DFT results

| Formula | Symmetry | Case | Functional | Remark | Result | measured |
|---|---|---|---|---|---|---|
| intermetallic ScZr2 | No. 63 | - | r²SCAN | - | clean-limit λL (r2SCAN, SOC-corrected where applicable) 76 nm; ξ_clean (r²SCAN, incl. spin-orbit coupling correction, if any) 656 nm; r2SCAN λ⟨ω²⟩ with spin-orbit correction where applied 137 meV²; logarithmic average phonon frequency ω_log in r2SCAN, including any spin-orbit correction 16.3 meV | - |
| Cs2YThS4 | P2/m | - | r2SCAN+rVV10 | - | ΔEf -2.05 eV/atom | - |
| ZrPtSi (zirconium platinum silicide) | No. 216 | - | r²SCAN | - | ΔEf -1.15 eV/atom | - |
| Ca2FePtO6 (calcium iron platinum oxide) | No. 14 | - | r2SCAN+U | - | stiffness coefficient c46 -4.6 GPa | - |
| Sc5Co4Ge (scandium cobalt germanide) | No. 123 | constrained to the Sc5Co4Sn lattice | LDA | - | average DOS within approximately ±0.2 eV of the Fermi level 0.482 states/eV per atom | - |
| F-43m GaSb(110) on Fd-3m La2Hf2O7(110) | - | - | r2SCAN+rVV10 with HSE06 band edges | - | valence band discontinuity ΔEv (positive if higher in GaSb) 3.42 eV; conduction band discontinuity ΔEc (positive if higher in GaSb) -1.87 eV | - |
| Cu2InGaS4 | I-4 | (101) surface, ending in S over In, S and Ga, from the bulk band edges | r²SCAN | - | surface IP 5.31 eV | - |
| ScAlN2(110)/NiAl(110) junction | - | - | r2SCAN+rVV10 | this method missed its lab check | film material's bulk k-value (static, out-of-plane) 10.3; bulk ε∞,zz of the film material (z along the film normal) 5.37 | - |
| Rb2AcUS4 (rubidium actinium uranium sulfide) | No. 10 | - | r2SCAN+rVV10 | - | magnetization 0.14 T | - |
| Sc2In2S (scandium indium sulfide) | No. 166 | - | r²SCAN | - | width of the hyperbolic region 0.00 eV; average interband contribution to Im(ε) in the 800–2500 nm range 29 | - |
| MgIn2S4 (magnesium indium sulfide) | No. 111 | - | HSE06 | - | minimum optical phonon frequency ω_min at the Γ point (imaginary modes negative) 70.10 cm⁻¹ | - |
| L12 ScAl3 | No. 221 | - | LDA | - | compression modulus 97 GPa | bulk modulus = 91.5 GPa (L12 ordered cubic, 298 K) |
| HfFeHg4 | F-43m | - | PBEsol | - | mass per unit volume 14.25 g/cm^3; mean nearest-neighbour (NN) spacing 2.932 Å; cell parameter a 7.847 Å; ⟨d⟩ from the Hg site to its 6 NNs 2.774 Å | - |
| ordered ZnSiAs1.5P0.5 | No. 5 | holes | HSE06 + SOC | - | S at carrier concentration 1e+18 cm⁻³ and T = 600 K 560 uV/K; S at carrier concentration 1e+19 cm⁻³ and T = 600 K 367 uV/K; S at carrier concentration 1e+20 cm⁻³ and T = 600 K 202 uV/K; S at carrier concentration 1e+21 cm⁻³ and T = 600 K 88 uV/K | - |
| Ga2GeO5 | No. 63 | interstitial H, defect formation energy minimized over growth conditions | r2SCAN with HSE06 band edges | - | formation energy (EF = Eg/2) -0.05 eV | - |
| BeMoF5 | C2/c | - | r2SCAN+U | - | average Bader volume per Be atom 1.3 Å³; average Bader volume per Mo atom 13.0 Å³; average Bader volume per F atom 15.7 Å³ | - |
| C6H12F6O8S4Sr | No. 15 | - | r2SCAN+rVV10 | - | stiffness coefficient c46 -1.1 GPa | - |
| Bi8Te3 (bismuth telluride) | No. 166 | (10-11) slab, top layer half a layer of Te, then Bi, Bi, Te, Bi, Bi and Bi | r2SCAN+rVV10 | - | surface energy σ 0.62 J/m² | - |
| orthorhombic Pr2NiO4 | No. 64 | - | r²SCAN | - | average nickel spin moment with its induced spin polarisation included 1.82 μ_B | - |
| Hf2Zr2N3 (hafnium zirconium nitride) | No. 12 | - | r²SCAN | - | number of electrons in occupied 5d states per Hf atom 2.6; occupied Hf 5d band centre relative to EF -3.25 eV; number of electrons in occupied 4d states per Zr atom 2.6; occupied Zr 4d band centre relative to EF -3.52 eV; number of electrons in occupied 2p states per N atom 4.1; occupied N 2p band centre relative to EF -5.50 eV | - |
| (110)-oriented ordered AgInTe0.5Se1.5 surface | No. 5 | top layer Ag, then Se, from the bulk band edges | HSE06 | - | E_vac − E_CBM 4.93 eV | - |
| Rb2ThMo3O12 (rubidium thorium molybdenum oxide) | No. 15 | - | r2SCANh | - | ΔEf -2.54 eV/atom | - |
| CuC3N7H2 | P21/c | - | r2SCAN+rVV10 | - | ΔEf 0.14 eV/atom | - |
| ordered Ga0.5Al0.5P0.25As0.75 | No. 42 | +1.5% biaxial strain in (001), no Poisson relaxation | B1WC | - | theoretical lowest direct bandgap 1.907 eV | - |